DFT results

Task: estimate the r²SCAN+rVV10 with HSE06 band edges result for interstitial Al in dehydroxylated pyrophyllite (Al2Si4O11) (P-1).
Answer: zero-phonon line for electron capture in charge state +2 4.19 eV, relaxation energy for electron capture in charge state +2 2.02 eV, emission maximum assuming radiative electron capture by a center of charge +2 2.17 eV and PL band width W(300 K) for electron capture by the +2 state 0.84 eV

Q: What does r²SCAN+D4 give for O₁₈S₆ (R3̄)?
A: The E_form is -1.13 eV/atom.
In the lab, SO3 (phase not stated) shows a formation enthalpy of -108.6 kcal/mol, or -1.177 eV/atom (298 K).

Task: estimate the HSE06 result for magnesium hexafluorostannate (R3̄).
Answer: calculated band-gap energy 7.62 eV

Task: estimate the r²SCAN with the coupling to phonons result for SSc₄Se₃ (Cmmm).
Answer: electronic heat capacity coefficient calculated with r2SCAN, after any correction for spin-orbit interaction 14.67 mJ/(mol K²)

Task: estimate the an estimate of Ce³⁺'s light (PBEsol ΔSCF and a learned potential's force constants, scaled to measurement) result for Sr2La2O5 (Cmce).
Answer: predicted energy of the 5d–4f luminescence of Ce³⁺ 2.31 eV

Task: estimate the r²SCAN+rVV10 result for B₂Ba₃S₆ (C2/c).
Answer: specific heat at constant volume at 298 K 0.369 J/(g K)

Task: estimate the r2SCAN result for Cr₂PtRh (I4̄m2).
Answer: Rh-site Vzz -4.55 ×10²¹ V/m² and quadrupole asymmetry parameter for rhodium 0.36

Task: estimate the r2SCAN result for CoLa₂SnY (P4/mmm).
Answer: stiffness coefficient c11 107 GPa, stiffness coefficient c12 32.6 GPa, stiffness coefficient c13 34.6 GPa, stiffness coefficient c33 103 GPa, stiffness coefficient c44 40.1 GPa and stiffness coefficient c66 30.9 GPa

Q: What does r2SCAN give for Si (Ia-3)?
A: The modulus of rigidity (G) is 74.1 GPa, the Young's modulus is 175 GPa, the lateral contraction ratio ν is 0.18, the density ρ is 2.54 g/cc, the bulk modulus under hydrostatic loading is 91.8 GPa and the universal anisotropy index A^U is 0.00.
In experiments on Si (Ia-3), the density is 2.559 g/cm³ (Si-III (gamma), cubic, metastable, after pressure release) and the bulk modulus is 117 GPa (Si-III (bc8), pressure derivative fixed at 5, compression). In experiments on Si (Fd-3m), the shear modulus is 67 GPa (polycrystal, 298 K), the Young's modulus is 160 GPa (300 K, nominal value) and the Poisson's ratio is 0.27 (298 K).

Q: What does r2SCAN give for a Pd₂B contact to ZnO (0001)?
A: The specific interface energy γi is 0.89 J/m^2.

Q: What does PBEsol give for Fe₃Sn₄ (C2/m) (external pressure of 3 GPa)?
A: The lattice parameter along the a axis is 12.10 Å, the cell length b is 4.082 Å, the lattice constant c is 5.207 Å, the density ρ is 8.747 g/cc, the mean NN distance is 2.551 Å and the smallest first-neighbour distance of iron is 2.536 Å.

Q: What does r2SCAN give for MoSi₂Ti (Pnma) (without spin polarization)?
A: The cell volume per atom is 14.3 A^3/atom.

Q: What does SevenNet-l3i5 (machine-learned potential) give for PdV₅ (Cmmm) (-2.25% axial strain along [001] at fixed cross-section)?
A: The lowest Γ-point phonon frequency excluding acoustic modes (imaginary reported as negative) is -39.65 cm⁻¹.

Q: What does r²SCAN+U+rVV10 give for MgMo2O4 (Fd-3m) (remark: without LO-TO splitting)?
A: The maximum zone-center phonon frequency (no LO-TO splitting) is 624 cm⁻¹.

Task: estimate the r²SCAN+rVV10 with HSE06 band edges result for the Ru₂Si (010)/TiNiSn (110) interface (remark: this method failed a lab check: a barrier's change between two metals on one substrate).
Answer: ΦBn 0.02 eV and ΦBp 0.57 eV

Q: What does HSE06 give for CaGePdSi₂ (I4mm)?
A: The E_form is -0.51 eV/atom.

Q: What does HSE06+BSE give for GaNbO4 (I-4)?
A: The Eb^exc of the direct-exciton ground state is 2.567 eV, the excitation energy of the lowest-lying bright excitonic state is 4.235 eV and the BSE refractive index at 589 nm is 1.715.

Q: What does LDA give for In₂Pd (Fm3̄m)?
A: The E_form is -0.45 eV/atom.

Q: What does r²SCAN+rVV10 give for actinium oxyfluoride (F4̄3m)?
A: The net magnetic moment μ is 0.00 μB per atom.

Task: estimate the r2SCAN result for Si₂Sn₂Y₃ (C2/m).
Answer: ε2^inter(0.5 eV) 39, ε2^inter(0.75 eV) 32, ε2^inter(1 eV) 25, ε2^inter(1.25 eV) 20, ε2^inter(1.5 eV) 22 and ε2^inter(2 eV) 17

Q: What does r2SCAN give for Ge₂Mn₃Sn (P6/mmm)?
A: The density ρ is 6.94 g/cc.

Q: What does r²SCAN+U give for O₃VZn (Pnma) (300 K)?
A: The lattice thermal conductivity along the a axis within a single 100 nm grain is 4.5 W/m-K, the grain-interior phonon thermal conductivity parallel to b at 100 nm grain size is 4.0 W/m-K and the grain-interior phonon thermal conductivity parallel to c at 100 nm grain size is 3.7 W/m-K.

Q: What does r2SCAN give for C₂Ga₂Ta₃Ti (P3m1)?
A: The volume-normalised absorption cross-section of a small spherical particle in water over 400–700 nm is 12 μm²/μm³ and the volume-normalised absorption cross-section of a small spherical particle in water over 700–1350 nm is 5.3 μm²/μm³.

Task: estimate the r2SCAN result for Rh4PdPt3 (C2/m).
Answer: electron occupation of the 4d subshell per rhodium atom 8.2, EF-referenced center of mass of the occupied Rh 4d partial DOS -2.78 eV, electron occupation of the 4d subshell per palladium atom 9.2, EF-referenced center of mass of the occupied Pd 4d partial DOS -3.32 eV, electron occupation of the 5d subshell per platinum atom 8.8 and EF-referenced center of mass of the occupied Pt 5d partial DOS -3.84 eV

Q: What does r2SCAN give for a neutral Ti vacancy in TiTaC2 (P4/mmm) (Ti-rich)?
A: The formation energy before relaxation is 6.66 eV and the total moment difference (final − initial) is 0.0 μB.

Q: What does r2SCAN give for FeNbRuSn (F4̄3m)?
A: The E_form is -0.18 eV/atom.

Task: estimate the r²SCAN+rVV10 result for amorphous LaNbHfOx (La:Nb:Hf = 38:34:28) (remark: a learned potential made the glass).
Answer: Cahill-Pohl minimum thermal conductivity at 300 K 0.80 W/m-K, glass-limit thermal conductivity from Cahill's formula for T ≫ ΘD 0.88 W/m-K, speed of sound (longitudinal) 4.59 km/s and transverse sound speed cT 2.33 km/s

Task: estimate the G0W0+BSE result for sulfur dioxide (Aea2) (under uniaxial strain of -1% in the [010] direction).
Answer: Eb^exc of the direct-exciton ground state 4.099 eV, excitation energy of the lowest-lying bright excitonic state 3.531 eV and BSE refractive index at 589 nm 1.519
In experiments on SO2 (Aea2), the refractive index is 1.48 (film, at 670 nm, 85 K, two-angle laser interferometry).

Task: estimate the r²SCAN+U result for Am₂O₄Ti (I4/mmm).
Answer: absorptance averaged over the solar spectrum in the opaque limit 70 %, fraction of daylight transmitted by a 10-nm-thick film 81 %, width of the energy range where the principal components of Re ε differ in sign 0.00 eV and average interband contribution to Im(ε) in the 800–2500 nm range 12

Q: What does r2SCAN give for a Ru₂Si contact to BP (110)?
A: The specific interface energy γi is 1.52 J/m^2.

Task: estimate the rev-vdW-DF2 result for tantalum disulfide (Fmm2).
Answer: cell volume per atom 19.4 A^3/atom
Experiment gives TaS2 (P63/mmc) a volume of 19.18 Å³/atom (diffraction).

Task: estimate the r2SCAN result for Ca₂Ga₄PdRh₃ (P4̄m2).
Answer: ε2^inter(3 eV) 8.8 and ε2^inter(5 eV) 4.2